Calculated properties

Formula; Space group; Case; Functional; Result; expt.
BaSnF6; R-3; at 300 K; r2SCAN; "a-axis lattice thermal conductivity 1.8 W/m-K; lattice contribution to the b-axis thermal conductivity 1.8 W/m-K; LTC along the c-axis 2.4 W/m-K"; -
Y(CN2)F; Cmcm; at 600 K; r2SCAN; "a-axis lattice thermal conductivity 4.5 W/m-K; lattice contribution to the b-axis thermal conductivity 2.6 W/m-K; LTC along the c-axis 3.3 W/m-K"; -
aluminum monotelluride; P63/mmc, #194; evaluated at temperature T = 300 K; r²SCAN+rVV10; "lattice thermal conductivity 17 W/m-K; lattice thermal conductivity κl in the absence of isotopic disorder 19 W/m-K; κL at 100 nm grain size 7.7 W/m-K; lattice heat diffusivity 14 mm²/s; volumetric heat capacity at constant volume 1.21 MJ/(m³ K); mode-heat-capacity-weighted average anharmonic linewidth as a percentage of frequency 0.50"; -
CdV2(P2O7)2; P-1, #2; evaluated at temperature T = 600 K; r²SCAN+U; "a-axis lattice thermal conductivity 1.7 W/m-K; lattice contribution to the b-axis thermal conductivity 1.7 W/m-K; LTC along the c-axis 1.4 W/m-K"; -
Sc2Se3; P21/m; at 300 K; r²SCAN+rVV10; "a-axis lattice thermal conductivity 3.2 W/m-K; lattice contribution to the b-axis thermal conductivity 5.9 W/m-K; LTC along the c-axis 2.9 W/m-K"; -
SrSnV2O8; C2/c, #15; evaluated at temperature T = 600 K; r2SCAN; "a-axis lattice thermal conductivity 1.1 W/m-K; lattice contribution to the b-axis thermal conductivity 1.5 W/m-K; LTC along the c-axis 1.1 W/m-K"; -
Ca4SbAsO; I4mm, #107; evaluated at temperature T = 600 K; r2SCAN; "a-axis lattice thermal conductivity 1.9 W/m-K; lattice contribution to the b-axis thermal conductivity 1.9 W/m-K; LTC along the c-axis 1.4 W/m-K"; -
barium triselenide; Pc, #7; evaluated at temperature T = 300 K; r²SCAN+rVV10; "a-axis lattice thermal conductivity 0.51 W/m-K; lattice contribution to the b-axis thermal conductivity 0.47 W/m-K; LTC along the c-axis 0.46 W/m-K"; BaSe3 (P-421m): thermal conductivity 1.07 W/(m K) (polycrystal, 295 K, total thermal conductivity of a semiconductor)